Simulation summary

compound	space group	case	functional	remark	result	measured
Al<sub>3</sub>Pt<sub>4</sub>Mg	Pmma, #51	-	DFT-r2SCAN	-	average volume of magnesium atoms by Bader partitioning 4.8 Å3; average volume of platinum atoms by Bader partitioning 23.9 Å3; average volume of aluminum atoms by Bader partitioning 5.4 Å3	-
Ni<sub>3</sub>La<sub>2</sub>Sb<sub>4</sub>	P-4m2, #115	-	DFT-r2SCAN	-	colour parameter L* 73; CIELAB a* 3; color parameter b* 3; CIELAB chroma C* 4	-
Ni<sub>2</sub>CoFe(10-10) slab	P-3m1, #164	film 6.4 angstroms in thickness	PBEsol+DMFT	-	largest local d moment surviving at long times in the paramagnet 2.460 Bohr magnetons; maximum equal-time d-shell moment 2.716 Bohr magnetons	-
Tl<sub>2</sub>KNaBr<sub>4</sub>	Cmmm, #65	-	DFT-HSE06	-	calculated energy gap 2.98 eV	-
Ba (110)/graphite-type C (0001) interface	-	-	r2SCAN+rVV10	-	interlayer distance at the interface 2.66 Å	-
α-MoNiO<sub>4</sub>	-	substitutional W impurity at the Mo site (W<sub>Mo</sub>) (site 1 of 2), on 1 of 4 sublattice sites	DFT-HSE06	-	substitutional energy -0.83 eV	-
Heusler AlHfCu<sub>2</sub>	Fm-3m, #225	-	DFT-r2SCAN	-	ΔE<sub>f</sub> -0.36 eV atom⁻¹	-
Zr<sub>5</sub>HfC<sub>3</sub>N<sub>3</sub>	P3m1, #156	-	MACE-MPA-0 (machine-learned potential)	-	elastic stiffness c44 101.1 GPa; ν<sub>VRH</sub> 0.257; longitudinal wave speed c<sub>L</sub> in a polycrystal 7.178 km/s; isotropic aggregate V<sub>S</sub> 4.108 km/s; elastic Debye temperature θ<sub>D</sub> 582.7 K	-
CrY<sub>2</sub>C<sub>2</sub>	C2/m, #12	-	DFT-r2SCAN	-	normalized volume derivative of the magnetic moment, (V/M)(dM/dV) 2.81; K 109 GPa	-
BaCu2Se2	I4/mmm	-	r2SCAN + spin-orbit coupling	The undoped crystal's own electrons and holes change the coefficient by 10 μV/K or more up to 10¹⁸ per cm³ at 600 K and up to 10¹⁹ at 900 K, and the second set's often at heavier doping and lower temperature too. Those values, of which some even have their sign reversed, hang on the gap, and on giving electrons and holes the same relaxation time. r2SCAN usually makes a gap too narrow. HSE06 gives these bands a gap of 1.16 eV	σ<sub>aa</sub>/τ at zero doping and T = 300 K 1.6e-05 ×10¹⁸ per Ω m s; σ<sub>aa</sub>/τ at zero doping and T = 600 K 0.027 ×10¹⁸ per Ω m s; σ<sub>aa</sub>/τ at zero doping and T = 900 K 0.41 ×10¹⁸ per Ω m s; c-axis electrical conductivity per relaxation time σ/τ of the undoped material at 300 K 3.2e-06 ×10¹⁸ per Ω m s; c-axis electrical conductivity per relaxation time σ/τ of the undoped material at 600 K 0.0038 ×10¹⁸ per Ω m s; c-axis electrical conductivity per relaxation time σ/τ of the undoped material at 900 K 0.050 ×10¹⁸ per Ω m s	-
Cu<sub>2</sub>InSb	P2<sub>1</sub>/m, #11	-	PET-OMat-S (machine-learned potential)	-	volume 18.8 Å³ per atom	-
Sr3PbSe4	Pmmm	-	r2SCAN+rVV10 shifted to the HSE06 gap	-	calculated E<sub>onset</sub> − E<sub>g</sub> 0.12 eV; E<sub>onset</sub> (direct absorption, α = 10/μm) 2.67 eV; direct contribution to the absorption coefficient at 589 nm 0.00 per μm; η<sub>max</sub> of an ideal 0.5 μm thick solar cell (direct transitions only) 9.7 %	-
Al<sub>3</sub>CuTe<sub>5</sub>	P1, #1	-	BEEF-vdW	-	magnetization M 0.00 μB per atom	-
2H-WSe2	P63/mmc	-	r2SCAN+rVV10	-	volume 20.7 Å³ per atom	volume 20.15 Å³/atom (diffraction)
CaRbICl<sub>2</sub>	P4/mmm, #123	-	r2SCAN+rVV10	-	basal-plane hole effective mass 3.8 mₑ; hole mass parallel to the c-axis 0.95 mₑ	-
NpIn<sub>2</sub>O<sub>6</sub>	P4<sub>2</sub>/mnm, #136	-	r2SCAN+U	-	calculated energy gap 2.33 eV	-
BeFe<sub>2</sub>Si	Fm-3m, #225	nonmagnetic calculation	DFT-r2SCAN	-	volume 9.5 Å³ per atom	-
Pt<sub>6</sub>Cu<sub>3</sub>SiB<sub>3</sub>S<sub>14</sub>	P222<sub>1</sub>, #17	-	DFT-PBEsol	-	bulk modulus B<sub>0</sub> 118 GPa	-
Pd<sub>2</sub>Ge (10-10) on CaF<sub>2</sub> (111)	-	-	r2SCAN+rVV10	-	shortest nearest-neighbour distance across the interface 2.37 Å; interface dipole Δ 0.65 eV	-
Al<sub>12</sub>PdLa<sub>4</sub>	Im-3m, #229	-	DFT-r2SCAN	-	spectral reflectance R(λ) at 450 nm 61 %; spectral reflectance R(λ) at 550 nm 63 %; spectral reflectance R(λ) at 633 nm 60 %; spectral reflectance R(λ) at 650 nm 60 %	-
Gd3Ag4Cd2	Amm2	-	DFT-r2SCAN	the magnetic order is undecided	maximum local magnetic moment 7.20 Bohr magnetons; μ<sub>0M</sub> 0.00 T; magnitude of the spin polarization at the Fermi level 0.00 %; energy of the lowest non-ferromagnetic order relative to the ferromagnetic state -1 meV per magnetic atom	-
HfSiTe	P4/nmm, #129	-	r2SCAN+rVV10	-	bulk resistivity times mean free path along the axis where the product is largest 153 ×10⁻¹⁶ Ω m²	-
V2W5C2N5	P3m1	-	PET-MAD-S 1.6 (machine-learned potential)	-	bulk modulus B<sub>0</sub> 311 GPa	-
CsBiGeS4	P21/c	on the r2SCAN+rVV10 structure	DFT-HSE06	-	calculated energy gap 2.59 eV	CsBiGeS4 (monoclinic): band gap 2.28 eV